Crystal	Space group	System	experimental value	Method	Remark	Result
Ti<sub>2</sub>Ag<sub>5</sub>B<sub>2</sub>	No. 164	-	-	r²SCAN	-	bulk modulus 122 GPa
Ti<sub>4</sub>ZnSnN<sub>2</sub>	No. 187	-	-	r²SCAN	-	electrons per atom (filled shells, Sn 5p) 2.9; band centre from the Fermi level (filled shells, Sn 5p) -4.22 eV; electrons per atom (filled shells, N 2p) 4.1; band centre from the Fermi level (filled shells, N 2p) -5.64 eV
inverse Heusler Fe<sub>2</sub>CoGa (100)	-	terminated by a half-occupied layer of FeCo, with FeGa beneath	-	r²SCAN	-	mean surface energy 2.26 J/m²; mean tensile surface stress averaged over directions 1.0 N/m
Al<sub>7</sub>AsSb<sub>6</sub>	No. 160	-	-	r²SCAN	-	density 4.138 g/cm³; mean distance to the nearest neighbour 2.625 Å; lattice constant a 4.319 Å; lattice constant c 74.09 Å; mean distance from the Al site to its 4 nearest neighbours 2.646 Å
GaV<sub>2</sub>O<sub>5</sub>	No. 15	-	-	r2SCAN+U	-	bulk modulus 155 GPa
La<sub>7</sub>Ge<sub>3</sub>	No. 186	-	-	r²SCAN	-	field gradient Vzz (Ge) -5.05 ×10²¹ V/m²; field gradient's asymmetry (Ge) 0.46; quadrupole coupling size (Ge) 23.9 MHz; highest NQR line (Ge) 3.92 MHz
TiTeSe2S2	P-1	+2.4% biaxial strain in the (100) plane	-	HSE06+D3(BJ)	-	volume 22.9 Å³/atom
BaAs<sub>2</sub>O<sub>6</sub>	No. 15	-	-	r²SCAN	-	energy above hull 10 meV/atom; cohesive energy 4.66 eV/atom; density 4.96 g/cm³
BaSCl	Immm	-	-	HSE06	-	calculated least direct gap 3.43 eV; calculated band gap with spin-orbit coupling 3.42 eV
hexagonal boron nitride	-	migration of the Li interstitial, 1+ charge state	-	r²SCAN	this method missed its lab check	migration barrier (within the (0 0 1) plane) 0.48 eV
SnW2O8	P2/c	at 300 K	-	r²SCAN	-	cubic forces at classical thermal displacements percent of harmonic 13; four phonon percent of heat carrying phonons scattering 4; tunnelling percent of conductivity 3
magnesium metagermanate	No. 146	(0001) in-plane biaxial strain of -1.2%	unstrained MgGeO3 (C2/c): volume = 10.88 Å³/atom (293 K, diffraction)	PET-OMAD-S+D3(BJ) (machine-learned potential)	-	volume 9.3 Å³/atom